First-principles data

With hybrid DFT (HSE06), we obtain for SnCu₂BeTe₄ (space group I4̄2m, no. 121) a V/N of 27.1 Å3/atom.

Calculations on CaZn2N2 (space group P-3m1) with DFT (r2SCAN) yield a V/N of 12.2 Å3/atom.

With DFT (r2SCAN), we obtain for magnesium oxide (MgO) (space group Fm3̄m, no. 225) a V/N of 9.2 Å3/atom. Experimentally, it has a volume of 9.35 Å³/atom (300 K, diffraction).

Calculations on AgGaTe3 (space group C2/c) with r2SCAN+rVV10 yield a V/N of 28.5 Å3/atom.

With DFT-PBEsol, we obtain for B₃N₂Sb (space group P4̄m2, no. 115) a V/N of 9.4 Å3/atom.

Calculations on SnPb3S3Se (space group R3m) with DFT-PBEsol yield a V/N of 25.8 Å3/atom.

With hybrid DFT (HSE06), we obtain for Ca2MgZnN (space group P4/mmm) a V/N of 20.7 Å3/atom.

Calculations on La₄C₅ (space group Pbam, no. 55) with DFT (r2SCAN) yield a V/N of 19.8 Å3/atom.